- Co1 Sc2 Zn3 [R-3m]: r2SCAN meta-GGA E_form -0.34 eV per atom
- Ni2 O5 Zn1 Zr1 [Pmma]: r2SCAN+U E_form -2.14 eV per atom
- In1 N1 Ti3 [Pmmm]: PET-OMAD-S (machine-learned potential) E_form -1.01 eV per atom
- C2 N3 Ti2 W3 [P-6m2]: HSE06 hybrid DFT E_form -0.55 eV per atom
- Ga2 In3 P1 Sb4 [Imm2]: DFT-LDA (remark: doubtful: it includes the strain energy of another functional's geometry) E_form -0.09 eV per atom
- Cs2NaSbCl6 double perovskite [Fm-3m]: r2SCAN+rVV10 E_form -1.87 eV per atom
- As1 In3 Sb2 [P3m1]: r2SCAN+SOC E_form -0.27 eV per atom
- C6H8N2O4 [P21/c]: r2SCAN+rVV10 E_form -0.14 eV per atom
- Bi1 Ca2 Pd5 [I4mm]: r2SCAN meta-GGA E_form -0.56 eV per atom
- La1 Pt2 Sb2 Sr1 [P-3m1]: r2SCAN meta-GGA E_form -1.23 eV per atom
- As2 Tb1 Y1 [P4/mmm]: r2SCAN+rVV10 E_form -1.84 eV per atom
- Fe1 O24 P6 Sb2 Ti3 [R3]: r2SCAN+U E_form -2.48 eV per atom
- ZnSnAs1.792P0.208 [I-42d], random alloy: r2SCAN+rVV10 E_form -0.25 eV per atom
- YN0.5S0.5 [Fm-3m], randomly mixed alloy: r2SCAN meta-GGA E_form -2.03 eV per atom
- In2 Se1 Te2 [Cc]: r2SCAN+rVV10 E_form -0.49 eV per atom
- Ge2 Sn1 Te6 [C2/c]: OFR2 (remark: doubtful: it includes the strain energy of another functional's geometry) E_form 0.00 eV per atom
- lacunar spinel GaV4Se8 [F-43m]: optB88-vdW E_form -0.76 eV per atom
- Au3 K3 O2 Rb4 [Immm]: r2SCAN meta-GGA E_form -0.71 eV per atom
- Hf1 Mo2 N2 [Immm]: DFT (PBEsol) E_form -0.78 eV per atom
- F6 Hf1 K1 Na1 [P312]: r2SCAN meta-GGA (remark: doubtful: two programs disagree under PBEsol) E_form -3.66 eV per atom
- Cd4PoSe3 [I-42m]: r2SCAN meta-GGA E_form -0.65 eV per atom
- Fe1 O6 Y3 [Cmc2_1]: r2SCAN+U E_form -3.40 eV per atom
- Ga1 Y1 [Cmcm]: RPBE E_form -0.66 eV per atom; vs observed: formation enthalpy = -140 kJ/mol, or -0.74 eV/atom (powder, high-temperature direct synthesis calorimetry)
- Al3 O12 Sc2 Y3 [Ia-3d]: r2SCAN+D4 E_form -3.76 eV per atom
- Au1 Cu1 Pd2 Sc4 [R-3m]: r2SCAN meta-GGA E_form -0.73 eV per atom
- Be1 Cd5 S3 Te3 [Cm]: HSE06 hybrid DFT E_form -0.64 eV per atom
- Au1 Bi2 Cu1 O2 S2 [P-4m2]: HSE06+D3(BJ) (remark: doubtful: it includes the strain energy of another functional's geometry) E_form -0.68 eV per atom
- Cu1 Ga1 Zn1 [P4/nmm]: optB86b-vdW E_form -0.01 eV per atom
- Pb6 S1 Se4 Te1 [P3m1]: rSCAN E_form -0.63 eV per atom
- Li1 Mo1 O3 [R3c]: vdW-DF3-opt2 E_form -2.22 eV per atom
- Nb1 Rh3 [Pm-3m]: rev-vdW-DF2 E_form -0.54 eV per atom
- FrRbAu4P2 [I-4m2]: r2SCAN+rVV10 E_form -0.40 eV per atom